Laboratory data

## Rb2Si3SnO9 (P63/m, Z = 2, diffraction)
Experimental results
unit-cell volume: 419.1 Å³

## CeHSO5 (P21/c, 32 atoms per cell, 293 K, diffraction)
Experimental results
unit-cell volume: 376.8 Å³

## PtBr3 (R-3, hexagonal axes, 144 atoms per cell, diffraction)
Experimental results
unit-cell volume: 3897 Å³

## Cu12Sb4S13 (I-43m, Z = 2, X-ray diffraction)
Experimental results
unit-cell volume: 1102 Å³